DFT results

C4H12CuN2O6 in C2/c by HSE06+D3(BJ) → volume per atom 8.2 Å^3/atom; vs experiment: volume 8.51 Å³/atom (diffraction)
AgHg4 in I4/m by DFT-PBEsol → volume per atom 21.2 Å^3/atom
N3Sc2Y in P-3m1 by hybrid DFT (HSE06) → volume per atom 12.4 Å^3/atom
Br5ClHfRb2 in I4mm by hybrid DFT (HSE06) (remark: doubtful: two programs disagree under PBEsol) → volume per atom 35.1 Å^3/atom
Ba2MnMoO6 in Fm-3m, at 10 GPa by DFT-PBEsol (remark: doubtful) → volume per atom 11.6 Å^3/atom; vs experiment: Ba2MnMoO6 (Fm-3m) at ambient pressure: volume 13.62 Å³/atom (diffraction)
AgCu2Pt in Pmm2 by EAM (force field) → volume per atom 13.9 Å^3/atom
AlGePSr2 in P2_1/m by DFT-PBEsol → volume per atom 27.7 Å^3/atom
O2Si in P2_12_12_1, ε_biax = +1% in the (001) plane by MACE-MPA-0 (machine-learned potential) → volume per atom 15.8 Å^3/atom; vs experiment: unstrained O2Si (P212121): volume 15.57 Å³/atom (diffraction)
Ni2P in P-62m by revPBE+D3 → volume per atom 10.6 Å^3/atom; vs experiment: volume 11.17 Å³/atom (diffraction)
Li4Pu3HfS8 in R-3m by DFT (r2SCAN) → volume per atom 20.6 Å^3/atom
AlInN2 in Pna2_1 by DFT (r2SCAN) → volume per atom 12.7 Å^3/atom
CaPd15Y4 in P4/mmm by DFT (r2SCAN) → volume per atom 17.2 Å^3/atom
Cl2Cr in P2_1/c by r2SCAN+U → volume per atom 23.5 Å^3/atom; vs experiment: Cl2Cr (Pnnm): volume 22.88 Å³/atom (diffraction)
ScAgZn2 in Fm-3m by DFT (r2SCAN) → volume per atom 16.4 Å^3/atom
CuInO in Cc by DFT (r2SCAN) → volume per atom 13.8 Å^3/atom
AgAl3Ba2Sn4 in P-4m2 by DFT (r2SCAN) → volume per atom 27.2 Å^3/atom
Hf2PTe in P6_3/mmc by DFT (r2SCAN) → volume per atom 20.9 Å^3/atom
O6Sr2TiZr in C2/m, ε_biax = +0.8% in the (001) plane by rigid-ion Morse (force field) → volume per atom 13.2 Å^3/atom
BiGeSc4Se2 in P2/m by DFT (r2SCAN) → volume per atom 22.3 Å^3/atom
WZr4 in I4/m by EAM (force field) → volume per atom 21.3 Å^3/atom
PbGe in P3m1 by vdW-DF3-opt1 → volume per atom 29.0 Å^3/atom
BaPb3S6Sr2 in C2/m by r2SCAN+SOC → volume per atom 28.1 Å^3/atom
C2GeSi5 in Amm2, at 1.5 GPa by DFT (r2SCAN) → volume per atom 14.9 Å^3/atom
Al4GaP5 in I-4, ε_biax = -0.5% in the (110) plane by PET-MAD-S 1.6 (machine-learned potential) → volume per atom 20.3 Å^3/atom